{"formula": "amorphous Ti₁₈.₇Ge₁₁.₅Ta₂.₆O₆₇.₁", "xc": "r2SCAN+rVV10", "remark": "a learned potential made the glass", "density [g cm⁻³]": 4.298, "tensile modulus [GPa]": 90.772, "mean number of nearest neighbours around a cation": 4.985, "mean bond length [Å]": 1.873, "energy of formation from the elements [eV atom⁻¹]": -2.704}
{"formula": "Dy2B4O9", "sg": "P-1", "xc": "r²SCAN", "remark": "4f levels left out", "E_hull [meV/atom]": 17, "density [g cm⁻³]": 6.21}
{"formula": "trigonal Ni₂InTe₃", "sg": "P3̄m1, no. 164", "xc": "r2SCAN+rVV10", "principal component of the electric field gradient at the indium site [×10²¹ V/m²]": -2.05, "asymmetry parameter of the electric field gradient at In": 0.00, "magnitude of C_Q(In) [MHz]": 38.3, "highest NQR transition frequency for In [MHz]": 6.38, "principal component of the electric field gradient at the tellurium site [×10²¹ V/m²]": -9.32, "asymmetry parameter of the electric field gradient at Te": 0.26}
{"formula": "PbNiIO6", "sg": "P312", "xc": "r²SCAN", "absolute local spin moment on Ni including SOC [Bohr magnetons]": 0.89, "total spin magnetic moment with spin-orbit coupling [μB per formula unit]": 1.00}
{"formula": "monoclinic Cu₃Ga₃Te₄Se₂", "sg": "C2, no. 5", "xc": "r2SCAN+rVV10", "compression modulus [GPa]": 62}
{"formula": "Fe3Si", "sg": "P63/mmc", "xc": "r²SCAN", "net spin moment [Bohr magnetons per atom]": 1.8, "observed": "Fe3Si (D0_3, Fm-3m): saturation moment per atom 1.15 μB (polycrystal, 300 K, MPMS magnetometry)"}
{"formula": "monoclinic Na₂MnSnS₄", "sg": "C2, no. 5", "xc": "r2SCAN+rVV10", "E_hull [meV/atom]": 44, "energy of cohesion [eV atom⁻¹]": 3.71, "density [g cm⁻³]": 3.16, "heat of formation with spin-orbit effects included [eV atom⁻¹]": -1.020}
{"formula": "wurtzite AlN", "sg": "P63mc", "case": "Hf on Al's site next to interstitial H", "xc": "HSE06", "transition level (2+/0) above E_v [eV]": 2.38, "transition level (2+/0) below E_c [eV]": 3.22, "acceptor level (0/−) above E_v [eV]": 5.45, "acceptor level (0/−) below E_c [eV]": 0.15}
{"formula": "trigonal RbPtTeO₆", "sg": "P312, no. 149", "xc": "r²SCAN", "ΔE_f [eV atom⁻¹]": -1.0}
{"formula": "monoclinic Pb₆Se₅", "sg": "C2/m, no. 12", "xc": "r2SCAN+rVV10", "net spin moment [Bohr magnetons per atom]": 0.0}
{"formula": "orthorhombic CsPrCdTe₃", "sg": "Cmcm, no. 63", "xc": "r2SCAN+rVV10", "m_e* along a [m_0]": 0.26, "electron effective mass along c [m_0]": 1.4, "effective mass of electrons along the crystallographic b axis [m_0]": 1.8}
{"formula": "Na4TlIn3O8", "sg": "R-3m", "xc": "r²SCAN", "phonon contribution to the Helmholtz free energy (T = 50 K) [meV/atom]": 52, "phonon contribution to the Helmholtz free energy (T = 100 K) [meV/atom]": 50, "phonon contribution to the Helmholtz free energy (T = 200 K) [meV/atom]": 40, "phonon contribution to the Helmholtz free energy (T = 298 K) [meV/atom]": 20, "phonon contribution to the Helmholtz free energy (T = 600 K) [meV/atom]": -78, "phonon contribution to the Helmholtz free energy (T = 1000 K) [meV/atom]": -266}
{"formula": "rock-salt gadolinium nitride", "xc": "vdW-DF2", "ΔE_f [eV atom⁻¹]": -1.7, "observed": "formation enthalpy -331 kJ/mol (rock salt)"}
{"formula": "hexagonal Hf₃Ti₃GeSi₂", "sg": "P6̄2m, no. 189", "xc": "r²SCAN", "cell volume per atom [A^3/atom]": 17}
{"formula": "tetragonal LaRu₂P₂", "sg": "I4/mmm, no. 139", "xc": "r²SCAN", "shear modulus G [GPa]": 68.5, "tensile modulus [GPa]": 174, "Poisson's ratio σ": 0.27, "density [g cm⁻³]": 7.53, "bulk modulus of elasticity [GPa]": 112, "universal anisotropy index A^U": 1.6, "observed": "bulk modulus 105 GPa (ThCr2Si2-type tetragonal (uncollapsed), single crystal, high-pressure single-crystal x-ray diffraction)"}
{"formula": "rhombohedral RbAsPo₂", "sg": "R3̄m, no. 166", "xc": "r2SCAN+rVV10", "E_hull [meV/atom]": 162, "energy of cohesion [eV atom⁻¹]": 2.52, "density [g cm⁻³]": 6.66, "heat of formation with spin-orbit effects included [eV atom⁻¹]": -0.281}